DFT results

Task: estimate the DFT-r2SCAN result for Ba2NiRuTe6 (space group P21212).
Answer: volume 31.6 Å³ per atom

Task: estimate the DFT-r2SCAN result for intermetallic CaCo2Ga3 (space group Cmcm).
Answer: volume 16.4 Å³ per atom

Q: What does DFT (LDA) give for BaSrMg2Si2 (barium strontium magnesium silicide) (space group P4mm) (uniaxial [100] strain of -2.4%)?
A: The volume is 25.4 Å³ per atom.

Q: What does DFT-r2SCAN give for YTiP2 (yttrium titanium phosphide) (space group R-3m)?
A: The volume is 18.8 Å³ per atom.

Q: What does DFT-PBEsol give for InAl5SbAs5 (space group P3m1)?
A: The volume is 24.8 Å³ per atom.

Task: estimate the DFT-r2SCAN result for Sr4Mo4O11 (strontium molybdenum oxide) (space group C2/m).
Answer: volume 13.1 Å³ per atom

Task: estimate the AFQMC result for sphalerite-type cadmium selenide.
Answer: volume 28.2 Å³ per atom
In the lab, CdSe (P63mc) shows a volume of 28.05 Å³/atom (diffraction).

Q: What does DFT-r2SCAN give for intermetallic Cu3Au5 (space group P4/mmm)?
A: The volume is 15.3 Å³ per atom.

Task: estimate the DFT-r2SCAN result for a statistically disordered mixed crystal of AlNb0.75Ta0.25O4 (space group C2/m).
Answer: volume 11.8 Å³ per atom

Q: What does DFT-r2SCAN give for TlSr2TaO6 (thallium strontium tantalum oxide) (space group P21/c)?
A: The volume is 14.0 Å³ per atom.

Task: estimate the DFT-r2SCAN result for YNbO2(TeO3)2 (space group Cmce).
Answer: volume 14.0 Å³ per atom

Q: What does DFT-r2SCAN give for intermetallic NiPd9Zn2 (space group P4/mmm)?
A: The volume is 14.3 Å³ per atom.

Q: What does DFT-r2SCAN give for KY4Ge5 (potassium yttrium germanide) (space group Pmma)?
A: The volume is 26.7 Å³ per atom.

Task: estimate the DFT-r2SCAN result for Na2RhF6 (sodium rhodium fluoride) (space group P42/mnm).
Answer: volume 13.7 Å³ per atom

Task: estimate the DFT-PBEsol result for Y4N2BrCl5 (space group Cm).
Answer: volume 22.7 Å³ per atom

Task: estimate the MACE-MPA-0 (machine-learned potential) result for beta-Ti3Au (space group Pm-3n).
Answer: volume 16.5 Å³ per atom
In experiments on Ti3Au (Pm-3n), the volume is 16.54 Å³/atom (diffraction).

Task: estimate the DFT-PBEsol result for Sr2NiO2Cl2 (space group I4/mmm) (spins alternating (101) planes).
Answer: volume 17.0 Å³ per atom

Task: estimate the r2SCAN+rVV10 result for Ba7B30 (barium boride) (space group P4/mmm).
Answer: volume 13.3 Å³ per atom

Task: estimate the DFT-r2SCAN result for intermetallic Mn3Co3Ga2 (space group Pmmm).
Answer: volume 12.8 Å³ per atom

Q: What does DFT-r2SCAN give for Fr5HBr4 (space group I4/m)?
A: The volume is 49.1 Å³ per atom.

Task: estimate the DFT-r2SCAN result for Y4O (yttrium oxide) (space group P-3m1).
Answer: volume 27.0 Å³ per atom

Task: estimate the DFT (LDA) result for α-cristobalite-like carbon dioxide.
Answer: volume 7.3 Å³ per atom
Measurements on CO2 (Pa-3) find a volume of 14.82 Å³/atom (150 K, diffraction).

Q: What does MACE-MPA-0 (machine-learned potential) give for Sr2Ge3Se8 (space group C2/m) (remark: doubtful: it relaxed to a cell whose proportions differ from the given one's by over 8%)?
A: The volume is 27.4 Å³ per atom.

Q: What does r2SCAN+rVV10 give for PtGeTe4 (space group C2/m)?
A: The volume is 26.1 Å³ per atom.

Q: What does DFT-r2SCAN give for Pt2Mo-type VNi2 (space group Immm)?
A: The volume is 11.1 Å³ per atom.
Experiment gives it a volume of 11.57 Å³/atom (diffraction).

Q: What does DFT-r2SCAN give for Bi3RhO7 (space group C2221)?
A: The volume is 13.8 Å³ per atom.

Q: What does r2SCAN+rVV10 give for BaYAuSe3 (barium yttrium gold selenide) (space group Cmcm)?
A: The volume is 26.4 Å³ per atom.

Task: estimate the DFT (LDA) result for CdHgZn2Te4 (cadmium mercury zinc telluride) (space group Cm).
Answer: volume 30.0 Å³ per atom

Q: What does vdW-DF-cx give for Ba2HfOS3 (space group Immm) (biaxially strained by -1% in the (001) plane)?
A: The volume is 23.4 Å³ per atom.

Q: What does DFT-r2SCAN give for TiNbSi2Sb2 (space group P4mm)?
A: The volume is 18.1 Å³ per atom.

Task: estimate the DFT-r2SCAN result for intermetallic Ti4NbGa3 (space group I4/mcm).
Answer: volume 16.4 Å³ per atom

Task: estimate the DFT-r2SCAN result for Rb2GeF4Br2 (space group I4/mmm).
Answer: volume 25.0 Å³ per atom